Calculated properties

At the PBEsol level, TiAg (space group P4/mmm) shows a cell parameter a of 2.774 Å, a lattice constant c of 4.227 Å, a D_calc of 7.952 g/cm3, an average distance from each atom to its closest neighbor of 2.774 Å and a minimum distance from Ag to any other atom of 2.774 Å. Measurements on it find a = 2.902, c = 4.077 Å (diffraction).

At the r2SCAN+rVV10 level, Fm-3m PbS(100) on F-43m GaSb(110) shows an ideal work of separation (W_sep) of 0.50 J m-2 and a shortest nearest-neighbour distance across the interface of 2.40 Å.

At the r²SCAN level, La8CoCu2 (space group C2/m, No. 12) shows a largest local spin moment inside an integration sphere of 1.60 Bohr magnetons.

According to r²SCAN, Al4TiO8 (space group C2/m, No. 12) (for T = 300 K) has a median group speed of heat-carrying modes in the direction of best heat conduction of 4.1 km s⁻¹ and a median phonon scattering time for heat-carrying modes in the direction of best heat conduction of 4.8 ps.

At the RS-DDH level, Mg5BeSSe5 (space group R3) shows a theoretical electronic band gap of 4.29 eV.

According to r²SCAN, MoPd7 (space group I4/mmm, No. 139) has a net spin moment of 0.00 Bohr magnetons per atom.

At the the Bethe-Salpeter equation for an X-ray absorption spectrum (on r2SCAN's bands) level, Zn2BeO3 (space group Cmc21) (remark: at one of O's 2 sites) shows an O K-edge XANES first-peak cross section (BSE) of 1.85 Mb.

According to HSE06, Y on Ca's site next to Y on Ca's site in CaF2 (space group Fm-3m) (remark: shallow levels aren't counted) has a most positive stable net charge of 2 e.

According to vdW-DF3-opt2, TiIrGe (space group F-43m, No. 216) has a cell volume per atom of 17.3 Å^3/atom.

According to r²SCAN, Li2BeCl4 (space group I-4, No. 82) has a cell volume per atom of 20.7 Å^3/atom.

According to MS0, Nb2Sn (space group I4/mmm) has a cell volume per atom of 18.8 Å^3/atom.

According to r²SCAN, Pd2CuAg (space group R3m, No. 160) has a resistivity × MFP, worst axis of 14.7 ×10⁻¹⁶ Ω m².

At the SG4 level, CdSc2Ag (space group P4/mmm, No. 123) shows a compression modulus of 82 GPa.

According to SCAN+rVV10, Ga4PAs2Sb (space group P-42m, No. 111) has a cell volume per atom of 23.3 Å^3/atom.

At the PBEsol level, Sc2C3N6 (space group R32, No. 155) shows a cell volume per atom of 13.5 Å^3/atom.

According to r2SCAN+rVV10, K2SiSeS2 (space group C2/m, No. 12) has an electron density-of-states effective mass of 1.0 m_0, a Nc at 300 K of 2.6e+19 cm^-3, an E_CB2 − E_CB1 of 0.89 eV, a mh* of 2.2 m_0, a valence band DOS mass of 2.6 m_0 and an effective density of states at the valence band edge at 300 K of 1.1e+20 cm^-3.

At the r²SCAN level, palmierite-type Sr3(PO4)2 shows a peak center of the strongest Raman line of 952 1/cm, a percentage of the total Raman spectral area in the strongest line of 46, a Raman scattering efficiency S of the strongest mode of 58 ×10⁻⁹ per cm per sr, a total Raman scattering efficiency of 130 ×10⁻⁹ per cm per sr and a ⟨ε∞⟩ of 2.96.

According to r²SCAN, Zr2SbAs (space group P63/mmc) has a cell volume per atom of 22.4 Å^3/atom.

According to HSE06, substitutional N on the O site (NO) in CaSiO3-walstromite (on the 2i (0.45, 0.69, 0.86) site) has a zero-phonon line for electron capture in charge state 0 of 4.12 eV, a relaxation energy E_rel (electron capture, initial charge 0) of 1.40 eV, an average phonon energy ⟨ħω⟩ for electron trapping at a defect of charge 0 of 84 meV, a Huang–Rhys factor (lower bound) for electron capture in the 0 charge state of 16.6, a classical energy barrier to non-radiative electron capture by the defect in charge state 0 of 1.32 eV and an emission peak energy for radiative electron capture in charge state 0 of 2.72 eV.

At the r²SCAN level, La5Zn2Ga (space group I4/mcm, No. 140) shows a mean Bader basin volume V_Bader of La of 29.2 Å3, a mean Bader basin volume V_Bader of Zn of 28.3 Å3 and a mean Bader basin volume V_Bader of Ga of 35.1 Å3.

At the r2SCAN+rVV10 level, Cs5N2I4 (space group P2/m, No. 10) shows a main component Vzz of the EFG tensor at N of 9.57 ×10²¹ V/m², an electric field gradient asymmetry η at the nitrogen nucleus of 0.12, a magnitude of the N quadrupole coupling constant of 4.73 MHz and a highest N NQR frequency of 3.69 MHz.

According to r2SCAN+rVV10 shifted to the HSE06 gap, Sn3Te2I2 (space group C2/m) has a theoretical absorption threshold measured from the band-gap energy of 0.08 eV, an absorption threshold for vertical transitions at α = 10 μm⁻¹ of 1.45 eV, a linear absorption coefficient (direct transitions, 589 nm) of 67 per μm and an ideal PCE at 0.5 μm absorber thickness (direct transitions only) of 29.2 %.

At the r²SCAN level, an O interstitial (O_{i}) in Li5As4 (space group C2/m, No. 12) shows a binding energy Eb of one inserted O atom of 2.41 eV, an effective volume of one added oxygen atom of 8.1 Å3 and a net spin moment change of the simulation cell after inserting one oxygen atom of 0.00 Bohr magnetons.

At the r2SCAN+rVV10 level, half-Heusler YNiBi (space group F-43m) shows a D_calc of 8.94 g/cm3, an E_compound − E_competing phases of 4 meV per atom and an atomisation energy per atom of 4.68 eV/atom.